Y-Mg-Pt compound YMg$_5$Pt$_2$ [Immm, #71] | r2SCAN meta-GGA | permittivity at 633 nm (ε1): -14 | permittivity at 633 nm (ε2): 14
α-O$_4$SnW | HSEsol | volume: 13.4 Å³ per atom; vs measured: volume 13.65 Å³/atom (diffraction)
cadmium beryllium sulfide CdBeS$_2$ [Pna2$_1$, #33] | PBEsol, with HSE06's band energies | acoustic phonons' share of the holes' resistance, to the nearest 5%: 10 % | momentum relaxation time of holes: 21 fs | hole mobility from full matrix elements, along the best axis: 56 cm²/(V s) | size of the Seebeck coefficient with 10¹⁸ holes per cm³, by that model: 480 μV/K | holes' density-of-states mass on HSE06's bands: 1.10 mₑ | weighted hole mobility, the mobility times the density-of-states mass to the power 3/2: 41 cm²/(V s)
blue gold (AuIn$_2$), (110) plane strained biaxially by -0.5% | HSE06 hybrid DFT | volume: 23.7 Å³ per atom; vs measured: unstrained AuIn2 (Fm-3m): volume 22.91 Å³/atom (diffraction)
AuLaSSrTe$_2$ [Cmcm, #63], (001) plane strained biaxially by -1.6% | HISS | calculated band gap: 1.60 eV
Ca-Zn-Ga compound CaZnGa [P-6m2, #187] | r2SCAN meta-GGA | colour CIELAB (L*): 83 | colour CIELAB (a*): 3 | colour CIELAB (b*): 16 | colour CIELAB (C*): 16
tetragonal PdS, Ni-for-Pd substitution, 2c site (0, 0.5, 0), most favorable growth conditions for this defect | r2SCAN with HSE06 band edges | formation energy with Fermi level at valence band top (charge 0): 0.07 eV
BaHLi$_2$P [Cmcm, #63] | r2SCAN meta-GGA | quadrupole coupling size (H): 0.0075 MHz | highest NQR line (H): 0.0065 MHz
magnesium oxide MgO, defect pair of a B-for-Mg substitution and a N-for-O substitution | r2SCAN meta-GGA | binding energy (positive if they attract) (B_Mg(+1) + N_O(-1) → B_Mg–N_O(0)): 2.19 eV | binding energy (positive if they attract) (B_Mg(-1) + N_O(-1) → B_Mg–N_O(-2)): 1.58 eV
RuIrO4 [I41md], Ir and Ru on each other's sites, charge: 0 | r2SCAN meta-GGA | energy to exchange two nearby atoms: 0.05 eV
Ga2AlVO6 [C2/c] | r2SCAN+U shifted to the HSE06 gap | refractive index at long wavelengths: 1.88 | electronic permittivity: 3.52 | refractive index at 589 nm: 1.91 | birefringence at long wavelengths: 0.070 | birefringence at 589 nm: 0.076 | Abbe number: 42
RuCoNi2Al4 [P4/mmm], neutral Al-on-Co antisite, 32-atom cell, from the pure elements | r2SCAN+rVV10 (remark: doubtful: it includes the strain energy of another functional's geometry) | formation energy: 1.75 eV
As$_2$BaO$_8$Si [C2/m, #12] | HSE06 hybrid DFT | calculated least direct gap: 5.76 eV | calculated band gap with spin-orbit coupling: 5.63 eV
Fe$_3$O$_8$Te [P2, #3] | r2SCAN+U | spontaneous polarisation: 102 μC/cm² | switching barrier upper bound: 226 meV/atom
calcium magnesium arsenide CaMg$_2$As$_2$ [P-3m1, #164], Li-for-Ca substitution | HSE06 hybrid DFT | transition level above valence band (0/-1): 0.03 eV | transition level below conduction band (0/-1): 1.88 eV
BaPr2ZnO5 [I4/mcm] | r2SCAN meta-GGA | static dielectric constant: 24.7
yttrium copper oxide Y$_2$Cu$_2$O$_5$ [C2/m, #12] | r2SCAN+U | magnetic moment: 0.00 μB per atom
CaBi2Ta2O9 [C2/m] | r2SCAN meta-GGA | elastic constant (C44): 15.8 GPa | elastic constant (C55): 78.5 GPa | elastic constant (C66): 115 GPa | elastic constant (C15): -36.6 GPa | elastic constant (C25): -23.9 GPa | elastic constant (C35): -49.7 GPa
As$_2$CLa$_6$ [P2$_1$/c, #14] | r2SCAN+rVV10 | field gradient Vzz (C): 0.45 ×10²¹ V/m² | field gradient's asymmetry (C): 0.17 | field gradient Vzz (As): -3.93 ×10²¹ V/m² | field gradient's asymmetry (As): 0.43 | quadrupole coupling size (As): 29.6 MHz | highest NQR line (As): 15.2 MHz
Hf-Ni compound HfNi$_5$ [P6/mmm, #191] | r2SCAN meta-GGA | nearest neighbours (Ni–Ni): 2.34 Å | nearest neighbours (Hf–Ni): 2.70 Å
titanium iridium oxide Ti$_3$IrO [Cmcm, #63] | r2SCAN meta-GGA | interband ε2 (3 eV): 17 | interband ε2 (5 eV): 9.8
InSbS2 [P4/mmm] | r2SCAN meta-GGA (remark: doubtful) | Poisson's ratio (Hill average): 0.366 | transverse speed of sound in a polycrystal: 1.863 km/s | elastic Debye temperature: 218.9 K
platinum hafnium sulfide PtHfS$_4$ [R-3m, #166] | r2SCAN+rVV10 | calculated band gap: 1.16 eV
Pt6SnTe2 [I4mm] | r2SCAN meta-GGA | resistivity times mean free path along worst axis: 132 ×10⁻¹⁶ Ω m²